{"formula": "Tl₂Cr₃S₆", "sg": "C2/m", "xc": "r2SCAN meta-GGA", "DOS(EF) (with SOC) [per eV per atom]": 0.15}
{"formula": "Zr2InC MAX phase", "sg": "P63/mmc", "xc": "r2SCAN meta-GGA", "λ": 0.18, "relative contribution of the three lowest phonon branches to λ [%]": 17, "superconducting Tc [K]": 0.00, "Tc (anisotropic) [K]": 0.00, "electronic specific heat coefficient γ including electron-phonon enhancement [mJ/(K² mol of formula units)]": 2.9, "total DOS at the Fermi level (both spins) [per eV per atom]": 0.26}
{"formula": "Ta₂Se₉", "sg": "C2/c", "xc": "r2SCAN+rVV10", "CBM effective mass [m₀]": 0.87}
{"formula": "SrRu₂O₆", "sg": "P-31m", "case": "-4.5% biaxial strain in the (0001) plane", "xc": "DFT (PBEsol)", "min. optical phonon freq. at Γ (imag. as negative) [cm-1]": 105.6}
{"formula": "ordered Nb₃In₀.₇₅Al₀.₂₅", "sg": "Pmmm", "xc": "r2SCAN meta-GGA", "wavelength of the reflectance dip [nm]": 490, "dip reflectivity R_dip [%]": 53}
{"formula": "HfO₂ (hafnium oxide)", "sg": "C2/m", "lab value": "HfO2 (phase not stated): refractive index 1.95 (infrared)", "xc": "r2SCAN shifted to the HSE06 gap", "principal refractive index at 589 nm (axis close to the bc-plane normal)": 1.89, "n (λ = 589 nm, E at 4° to c)": 1.94, "refractive index nb at 589 nm": 1.95}
{"formula": "Sc3Ni2Sn4", "sg": "C2/m", "xc": "r2SCAN meta-GGA", "DOS(EF) [per eV per atom]": 0.51}
{"formula": "K₂Co(SeO₄)₂·6H₂O Tutton's salt", "xc": "r2SCAN+U", "bandgap pressure coefficient αP [meV/GPa]": -56.4, "computed ∂Eg/∂(ln V) [eV]": 1.49, "computed direct band gap deformation potential ∂Eg,dir/∂ln V [eV]": 1.63, "logarithmic derivative of the magnetic moment with respect to volume": -0.01, "incompressibility K [GPa]": 26.5}
{"formula": "Pd5CuSb", "sg": "P4/mmm", "xc": "r2SCAN meta-GGA", "number of electrons in occupied 5p states per Sb atom": 3.1, "occupied Sb 5p band centre relative to EF [eV]": -4.24}
{"formula": "Ba2YNbO6", "sg": "Pn-3", "lab value": "Ba2YNbO6 (Fm-3m): volume 14.99 Å³/atom (diffraction)", "xc": "r2SCAN meta-GGA", "atomic volume [Å³/atom]": 15}
{"formula": "C₂₈H₁₆Cu₂FeN₁₂", "sg": "P-1", "xc": "HSE06 hybrid DFT", "computed band gap [eV]": 2.7}
{"formula": "Cd5TeS4", "sg": "I-4m2", "xc": "HSE06+SOC", "Seebeck tensor component Saa at 900 K without doping [uV/K]": -286, "c-axis Seebeck coefficient αc (undoped, T = 900 K) [uV/K]": -748}
{"formula": "Nb₃SiS₆", "sg": "P6₃22", "xc": "r2SCAN meta-GGA", "interband contribution to ε2 at 0.5 eV": 9.0, "interband contribution to ε2 at 0.75 eV": 4.2, "interband contribution to ε2 at 1 eV": 4.9, "interband contribution to ε2 at 1.25 eV": 0.59, "interband contribution to ε2 at 1.5 eV": 0.98, "interband contribution to ε2 at 2 eV": 13}
{"formula": "Sc₅Zr₃N₈", "sg": "R-3m", "xc": "r2SCAN meta-GGA", "B0 [GPa]": 231}
{"formula": "LiVCoAl", "sg": "F-43m", "case": "+2.4% biaxial strain in the (001) plane", "xc": "PET-OMat-S (machine-learned potential)", "atomic volume [Å³/atom]": 12}
{"formula": "Tl₂TeI₆", "sg": "P2₁/c", "lab value": "optical gap 1.47 eV (optical)", "xc": "HSE06 hybrid DFT", "computed band gap [eV]": 2.1}
{"formula": "Ag₂PdO₂", "sg": "Immm", "case": "at 300 K", "xc": "r2SCAN meta-GGA", "third- to second-order force ratio F3/F2 in percent at classical thermal displacements": 22, "four-phonon share of heat-carrying phonon scattering in per cent": 24, "percentage of lattice thermal conductivity from wave-like tunnelling": 5}
{"formula": "ordered MnSi₀.₅Ge₀.₅", "sg": "P2₁", "xc": "PBEsol+DMFT", "maximum PM-phase persistent d-shell moment [Bohr magnetons]": 0.866, "largest instantaneous d-shell magnetic moment [Bohr magnetons]": 2.064, "quasiparticle mass renormalisation": 2.032}
{"formula": "Pb₄CrSb₃O₁₃", "sg": "R3m", "xc": "r2SCAN+U", "ab-plane hole mass [m₀]": 2.7, "effective mass of holes in the c direction [m₀]": 11}
{"formula": "Ta₃Pd₂", "sg": "I4/mmm", "xc": "r2SCAN meta-GGA", "atomic volume [Å³/atom]": 17}
{"formula": "ZrTaSn", "sg": "I4/mmm", "xc": "r2SCAN meta-GGA", "hyperbolic bandwidth [eV]": 0.00, "average interband dielectric loss factor ε″ over the 800–2500 nm band": 32}
{"formula": "Ta₄CN₃", "sg": "Pm-3m", "xc": "r2SCAN meta-GGA", "C11 [GPa]": 752, "C12 [GPa]": 151, "C44 [GPa]": 98.3}
{"formula": "SrC₂O₄·H₂O", "sg": "P-1", "xc": "r2SCAN meta-GGA", "remark": "has imaginary modes", "lowest phonon frequency ω_min (imaginary shown as negative) [cm-1]": -191, "highest lattice vibrational frequency [cm-1]": 3807, "highest longitudinal-optic mode frequency at the Brillouin zone centre [cm-1]": 3807}
{"formula": "HfFeRhAl", "sg": "F-43m", "xc": "r2SCAN meta-GGA", "one-dimensional rms displacement of Hf atoms at 298 K [Å]": 0.054, "one-dimensional rms displacement of Fe atoms at 298 K [Å]": 0.060, "one-dimensional rms displacement of Rh atoms at 298 K [Å]": 0.055, "one-dimensional rms displacement of Al atoms at 298 K [Å]": 0.067}
{"formula": "AlGa₃O₄F₄", "sg": "P3m1", "xc": "rVV10", "harmonic average of the effective mass of holes over crystal directions [m₀]": 2.434, "shear modulus (VRH average) [GPa]": 52.03, "VRH-averaged elastic modulus E [GPa]": 139.3, "C11 [GPa]": 241.4, "C12 [GPa]": 152.3}
{"formula": "stannite Cu₂CdSiTe₄", "xc": "a photovoltaic cell's simulation (drift-diffusion, with HSE06's gap and AMSET on r2SCAN's bands)", "PCE under a 638 nm laser [%]": 32.5, "J–V curve fill factor at a laser wavelength of 638 nm [%]": 81, "zero-bias spectral responsivity (SR) at a laser wavelength of 638 nm [mA/W]": 499, "Voc (638 nm laser) [V]": 0.81}
{"formula": "Hf₂ZnN", "sg": "Cmcm", "case": "(021)-oriented surface", "xc": "r2SCAN+rVV10", "WF [eV]": 4.0}
{"formula": "AlB2-type HfB2", "sg": "P6/mmm", "xc": "HSE06+SOC", "thermoelectric power of the undoped crystal at room temperature with density-of-states scattering [uV/K]": -3, "thermoelectric power of the undoped crystal at 600 K with density-of-states scattering [uV/K]": -4, "thermoelectric power of the undoped crystal at 900 K with density-of-states scattering [uV/K]": -5}
{"formula": "SrVO₂(PO₄)", "sg": "P2₁/c", "case": "at 300 K", "xc": "r2SCAN meta-GGA", "phononic part of the thermal conductivity [W m-1 K-1]": 2.2, "lattice thermal conductivity κl in the absence of isotopic disorder [W m-1 K-1]": 2.2, "lattice thermal conductivity at a grain size of 100 nm [W m-1 K-1]": 1.8, "thermal diffusivity of the lattice [mm²/s]": 0.97, "heat capacity at constant volume (Cv) [MJ/(m³ K)]": 2.23, "heat-capacity-weighted mean anharmonic linewidth relative to frequency (%)": 2.3}
{"formula": "Ba₂Sr₅", "sg": "C2/m", "xc": "r2SCAN meta-GGA", "remark": "metallic, and in good metals electrons carry most of the heat", "bulk modulus divided by modulus of rigidity": 1.82, "longitudinal sound velocity vL [km s⁻¹]": 2.49, "transverse speed of sound [km s⁻¹]": 1.40, "Debye velocity [km s⁻¹]": 1.56, "Debye temperature TD [K]": 120, "lower limit of lattice thermal conductivity [W m-1 K-1]": 0.20}
{"formula": "BaLu₂CoO₅", "sg": "Pnma", "xc": "r2SCAN+U shifted to the HSE06 gap", "long-wavelength index of refraction": 2.04, "high-frequency dielectric constant ε∞": 4.18, "n at 589 nm": 2.08, "optical birefringence (λ → ∞)": 0.032, "optical birefringence at 589 nm": 0.036, "νd": 36}
{"formula": "Ca₂LaInO", "sg": "P4/mmm", "xc": "r2SCAN meta-GGA", "Ca 3d projected DOS at the Fermi level (states/eV per Ca atom)": 0.16, "La 5d projected DOS at the Fermi level (states/eV per La atom)": 0.26, "La 4f projected DOS at the Fermi level (states/eV per La atom)": 0.022, "In 5s projected DOS at the Fermi level (states/eV per In atom)": 0.001, "In 5p projected DOS at the Fermi level (states/eV per In atom)": 0.081, "O 2p projected DOS at the Fermi level (states/eV per O atom)": 0.001}